| Crystal | Symmetry | Case | Theory | Remark | Result | experiment |
|---|---|---|---|---|---|---|
| Ga3 Rh1 Y2 | P63/mmc | - | r2SCAN | - | Ga quadrupolar coupling magnitude 30.4 MHz; frequency of the uppermost Ga NQR line 15.5 MHz | - |
| Cs1 Ni1 P1 S4 | I4/mcm | - | r2SCAN+rVV10 shifted to the HSE06 gap | - | direct absorption edge (α = 1 μm⁻¹) 3.33 eV; theoretical absorption onset relative to the band gap 0.35 eV; direct absorption edge (α = 10 μm⁻¹) 3.48 eV; absorption coefficient at 589 nm from direct transitions 0.00 per μm; ideal solar cell efficiency η (thickness L = 0.5 μm, direct absorption) 2.0 % | - |
| P-43m Cu3TaTe4(110) on F-43m InAs(110) | - | - | r2SCAN+rVV10 with HSE06 band edges | - | Ev(Cu3TaTe4) - Ev(InAs) 0.23 eV; Ec(Cu3TaTe4) - Ec(InAs) 1.57 eV | - |
| indium monosulfide (InS) | I4/mmm | (110) surface plane | r2SCAN | - | surface energy γ 0.29 J/m^2 | - |
| Ac6 O12 Sb1 | R-3 | - | r2SCAN | - | ΔEf -3.18 eV/atom | - |
| Sr4V3O10 | Immm | - | r2SCAN+U | - | logarithmic derivative of the magnetic moment with respect to volume 0.74; bulk modulus (K) 156 GPa | - |
| α-CF4 | C2/c | at 1 GPa | LDA | - | average volume per atom 9.5 Å³/atom | CF4 (C2/c) at ambient pressure: volume 13.28 Å³/atom (diffraction) |
| Be1 P4 Si2 Zn1 | I-4 | Al_Be defect | r2SCAN with HSE06 band edges | - | (0/+1) charge transition level above the VBM 1.92 eV; (0/+1) charge transition level below the CBM 0.05 eV | - |
| C5 Sn2 Ti6 | P-3m1 | - | r2SCAN | - | average volume per atom 12.7 Å³/atom | - |
| As1 Pd5 Pt1 | P4/mmm | - | r2SCAN | - | theoretical band gap 0.00 eV | - |
| N3 Sr2 Ta1 | C2/c | - | r2SCAN+rVV10 | - | degree of elongation of the equilibrium particle shape 1.175; equilibrium crystal shape (ECS) flatness 1.2; proportion of the equilibrium particle surface occupied by the dominant facet type 37 %; area-weighted mean surface energy from the Wulff construction 1.15 J/m^2; ΔEf (5 nm particle) -1.228 eV/atom; equilibrium crystal shape (ECS) sphericity Ψ 0.87 | - |
| Mn1 Ru3 Ti4 | P4/mmm | - | r2SCAN | - | mean Bader atomic volume of titanium 9.6 Å³; mean Bader atomic volume of manganese 17.0 Å³; mean Bader atomic volume of ruthenium 19.9 Å³ | - |
| Cu1 N2 Ti3 | P63/mmc | same cell size and shape as Ti3ZnN2 | HISS | - | theoretical band gap 0.00 eV | - |
| As3 Ca5 H1 | P63/mcm | - | r2SCAN | - | energy above hull (E_hull) 0.0 meV/atom; cohesive energy (E_coh) 3.67 eV/atom; ρ 3.45 g/cm³ | - |
| Al3 Ga1 N4 | Cm | Al_i defect, at the chemical potential limit most favorable to the defect | r2SCAN with HSE06 band edges | further charges may be stable | formation energy in the +3 charge state with the Fermi level at the valence band maximum -0.23 eV; formation energy in the +2 charge state with the Fermi level at the valence band maximum 3.32 eV; formation energy in the -2 charge state with the Fermi level at the valence band maximum 20.97 eV | - |
| Ca2RuZn3 | R-3m | - | r2SCAN | - | CIE 1976 lightness 81; a* (CIELAB colour) -3; b* coordinate in CIELAB colour space -2; chroma C* 3 | - |